Simulation summary

| formula | space group | system | theory | remark | result | observed |
|---|---|---|---|---|---|---|
| Rb₄Ca₃H₁₀ | I4/mmm | - | DFT (r2SCAN) | - | vibrational free energy at 50 K 85 meV/atom; vibrational free energy at 100 K 82 meV/atom; vibrational free energy at 200 K 68 meV/atom; vibrational free energy at 298 K 48 meV/atom; vibrational free energy at 600 K -45 meV/atom; vibrational free energy at 1000 K -221 meV/atom | - |
| Mg3Pd5 | Cmmm | - | DFT (r2SCAN) | - | elastic stiffness C44 54.2 GPa; elastic stiffness C55 66.9 GPa; elastic stiffness C66 76.4 GPa | - |
| DyZnPO | R3̄m | - | DFT (r2SCAN) | - | vibrational free energy at 50 K 44 meV/atom; vibrational free energy at 100 K 42 meV/atom; vibrational free energy at 200 K 27 meV/atom; vibrational free energy at 298 K 4 meV/atom; vibrational free energy at 600 K -110 meV/atom; vibrational free energy at 1000 K -318 meV/atom | - |
| LiNiN | Pmc21 | compare: mixture | LDA against the same mixture | - | formation energy with respect to competing phases (LDA) 107 meV/atom | - |
| Lu(CH₃ON)₂(HCO₂)₃ | C2 | - | DFT (r2SCAN) | - | m_e* along b 3.7 m_e; electron effective mass at 5° from the normal to the ab plane 35 m_e | - |
| cubic CdTe(110) covered by orthorhombic LiC(101) | - | - | r2SCAN+rVV10 | - | W_sep 0.228 J/m^2; shortest nearest-neighbor distance across the interface 2.44 angstrom; interface dipole -1.66 eV | - |
| Ta₃WMo₈ | P1 | - | DFT (r2SCAN) | - | closest Mo–Mo contact distance 2.72 angstrom; first-neighbor distance r(W–Mo) 2.72 angstrom; first-neighbor distance r(Ta–Mo) 2.73 angstrom | - |
| YZrNi₈B₂ | P6/mmm | - | DFT (r2SCAN) | - | number of 2p electrons per boron atom in filled states 2.7; B 2p-band center vs. E_F (occupied states) -4.82 eV | - |
| RbRuCl₆ | R3̄m | - | r2SCAN+SOC | - | Ru orbital magnetic moment (spin quantization axis along c) 0.010 μ_B; Cl orbital magnetic moment (spin quantization axis along c) 0.006 μ_B | - |
| Cr₂RhPt | I4̄m2 | - | DFT (r2SCAN) | - | worst-axis ρ_0λ 21.2 ×10⁻¹⁶ Ω m² | - |
| Th2Zn17-type Y₂Co₁₇ | - | (101̄1) surface plane, terminated by Co over YCo₂ and, on the other side, terminated by YCo₂ over 2 Co | DFT (r2SCAN) | - | averaged surface energy E_surf 2.03 J/m^2; mean tensile surface stress τ (in-plane average) 1.5 N/m | - |
| CoGaAsO | P4/nmm | - | DFT (r2SCAN) | - | ω_p 2.55 eV; rms electron group velocity at E_F 3.46 ×10⁵ m/s; product of resistivity and mean free path 29.6 ×10⁻¹⁶ Ω m²; min. plasma freq. 1.35 eV; largest principal plasma frequency 2.98 eV; ρλ along the most favorable axis 22.6 ×10⁻¹⁶ Ω m² | - |
| Mn₃Nb₆O₁₁ | P3̄m1 | - | DFT (r2SCAN) | - | net magnetization 0.00 μ_B/atom | - |
| SrAu₃Al₄ | P4/mmm | - | DFT (r2SCAN) | - | imaginary part of the interband dielectric function at 3 eV 13; imaginary part of the interband dielectric function at 5 eV 5.3 | - |
| Cu₃VTe₃S | R3m | interstitial H atom (Hᵢ) | r2SCAN with HSE06 band edges | - | ε(+1/0) − E_v 0.38 eV; E_c − ε(+1/0) 0.66 eV; ε(0/-1) − E_v 0.62 eV; E_c − ε(0/-1) 0.42 eV | - |
| YAg₅Se₄ | Immm | - | DFT (r2SCAN) | - | conduction-band effective mass 0.07 m_e | - |
| LiAlSe2 | Pna21 | - | G₀W₀@r2SCAN | - | one-shot GW band gap 5.06 eV | band gap 3.6 eV (powder, optical band gap) |
| Li2V2(PO4)3 | P21/c | - | r2SCAN+U | - | m_e* (DOS) 10 m_e; effective conduction band density of states (300 K) 8.4e+20 per cm³; separation between the lowest conduction band and the next one of the same spin 0.00 eV; E_CBM(opposite spin) − E_CBM 0.99 eV; effective hole mass 16 m_e; hole density-of-states effective mass 11 m_e | - |
| Ru₃Al–a-HfO₂ interface | - | - | r2SCAN with HSE06 band edges | a learned potential made the glass; doubtful | E_F − E_v at the interface 3.653 eV | - |
| tetragonal SnO(001) covered by rhombohedral MoS₂(0001) | - | - | r2SCAN+rVV10 | - | W_sep 0.279 J/m^2; shortest nearest-neighbor distance across the interface 3.81 angstrom; interface dipole 0.377 eV | - |
| Sr3PbSeS3 | Pm-3m | - | hybrid DFT (HSE06) | - | calculated electronic band gap 1.99 eV | - |
| YZnSn₂ | P4/mmm | - | DFT (r2SCAN) | - | worst-axis ρ_0λ 12.7 ×10⁻¹⁶ Ω m² | - |
| Ca₂Ni₁₂P₇ | P6̄ | - | DFT (r2SCAN) | - | intrinsic resistivity at 300 K 95.0 micro-ohm cm | - |
| In₇P₄As₃ | R3m | - | DFT-PBEsol | - | lowest zone-center optical phonon frequency (negative if imaginary) 26.70 cm⁻¹ | - |
| Ba₄Ta₂O₉ | P6₃/m | - | r2SCAN shifted to the HSE06 gap | - | refractive index extrapolated to infinite wavelength 1.90; electronic contribution to the dielectric constant 3.62; refractive index at 589 nm 1.94; long-wavelength birefringence 0.064; Δn at 589 nm 0.068; Abbe number 40 | - |
| RuTlTeO₆ | P312 | neutral interstitial Cu atom (Cuᵢ), 27-atom host supercell | hybrid DFT (HSE06) | - | total spin magnetic moment of the cell 4 μ_B; maximum atom-resolved spin moment 1.144 μ_B | - |
| Tl₃Ca₂SbO₆ | C2/m | - | r2SCAN shifted to the HSE06 gap | - | calculated absorption onset relative to the band gap 0.72 eV; direct absorption onset at α = 10 μm⁻¹ 2.66 eV; α_direct at λ = 589 nm 0.00 per μm; ideal solar cell efficiency η (thickness L = 0.5 μm, direct absorption) 9.5 % | - |
| C₁₂H₃₂N₂O₂₀P₄Sn₆ | P1̄ | - | r2SCAN+rVV10 | - | elastic stiffness C44 18.6 GPa; elastic stiffness C55 14.4 GPa; elastic stiffness C66 19.1 GPa; elastic stiffness C14 3.9 GPa; elastic stiffness C15 -0.3 GPa; elastic stiffness C16 -1.4 GPa | - |
| Sn₇C | Pm | +3.6% [001]/[010] shear strain | DFT (r2SCAN) | - | electronic DOS in a window of about ±0.2 eV centered on the Fermi energy 0.200 states/eV per atom; E_strain 2.875 meV/atom; shear stress 0.861 GPa | - |
| Cs₂RbBAs₂ | C2/c | - | r2SCAN+rVV10 | - | V_zz(Cs) 6.52 ×10²¹ V/m²; EFG asymmetry parameter η at the Cs site 0.56; modulus of the cesium nuclear quadrupole coupling e²Qq/h 0.541 MHz; highest zero-field quadrupole resonance frequency of the Cs nuclei 0.112 MHz; V_zz(Rb) -2.12 ×10²¹ V/m²; EFG asymmetry parameter η at the Rb site 0.64 | - |
| Ba₂MnScTe₅ | Cmc2₁ | at T = 300 K | r2SCAN+rVV10 | metallic, and in good metals electrons carry most of the heat; the lattice part leaves out scattering by electrons, so may be too high | κ_ph ∥ a 1.6 W/m·K; b-axis lattice thermal conductivity 0.48 W/m·K; lattice thermal conductivity κ_l in the c direction 0.75 W/m·K | - |
| YPt2In5 | Immm | - | DFT (r2SCAN) | - | hyperbolic spectral bandwidth Δ(ħω) 0.00 eV; mean imaginary part of the interband dielectric function from 800 to 2500 nm 39 | - |